First-principles data

With HSE06, we obtain for Mg2 Po1 Te1 (I-42d, #122) a computed min. direct gap of 2.53 eV.

Calculations on ErFe2Si2 (I4/mmm) with PBE yield a ρ_calc of 7.56 g/cm3, a ΔE vs. competing phases of -55 meV atom⁻¹ and a N(EF) of 0.90 per eV per atom.

Calculations on In4 Sn1 (R-3m, #166) with r2SCAN yield a cell volume per atom of 26.8 Å3/atom.

With PBE, we obtain for Mg1 N2 Ti1 (Pnma, #62) a ρ_calc of 3.57 g/cm3, a ΔE vs. competing phases of 23 meV atom⁻¹ and an atomization energy per atom of 5.62 eV atom⁻¹.

With r2SCAN, we obtain for Li5 O8 V3 (R-3m, #166) a ρ_calc of 3.88 g/cm3, a ΔE vs. competing phases of 48 meV atom⁻¹ and an atomization energy per atom of 5.31 eV atom⁻¹.

With HSE06, we obtain for ordered Mg0.5Zn0.5O (P-6m2, #187) a net magnetization of 0.00 μ_B/atom.

With PBEsol, we obtain for ordered Ta1.5Nb0.5C (P3m1, #156) a frequency of the lowest Γ-point optical mode (negative values denote imaginary frequencies) of 73.13 cm^-1.

Calculations on rock-salt titanium nitride (uniaxially strained by -2.4% along [110]) with MEAM (force field) yield a frequency of the lowest Γ-point optical mode (negative values denote imaginary frequencies) of 526.0 cm^-1.

With HSE06, we obtain for 4H-tin disulfide (P6_3mc, #186) a computed min. direct gap of 2.24 eV. As measured, SnS2 (P-3m1) has a smallest direct gap of 2.88 eV (optical measurement).

With LDA, we obtain for a neutral vacancy on the Te sublattice (VTe) (3-fold site) in scandium(III) telluride (Sc2Te3) (R-3m, #166) (calculated in a cell of 35 atoms) (remark: doubtful) a total spin moment per cell of 0.071 μ_B.

With LDA, we obtain for 2H-AgGaO2 (P63/mmc) (remark: doubtful) a hole eff. mass (directional harmonic avg.) of 1.300 m_e.

Calculations on O3 Pb1 V1 (Pnma, #62) with r²SCAN+U yield a computed min. direct gap of 0.56 eV.

With r²SCAN+rVV10, we obtain for orthorhombic perovskite cesium lead chloride a cell volume per atom of 34.6 Å3/atom. As measured, CsPbCl3 (Pm-3m) has a volume of 35.22 Å³/atom (diffraction).

With r2SCAN, we obtain for Ge3 Th4 (I-43d, #220) a ρ_calc of 10.06 g/cm3, a ΔE vs. competing phases of 36 meV atom⁻¹, an atomization energy per atom of 5.82 eV atom⁻¹ and a N(EF) of 0.75 per eV per atom.

With r²SCAN+rVV10, from the optical spectrum, we obtain for 2H-NbSe2 (P63/mmc) a free-carrier plasma energy of 1.57 eV. In experiments on it, the plasma energy is 2.71 eV (in the basal plane, conductivity sum rule to 8).

Calculations on Co1 Lu1 Si1 (Pnma, #62) with r2SCAN yield a cell volume per atom of 15.7 Å3/atom.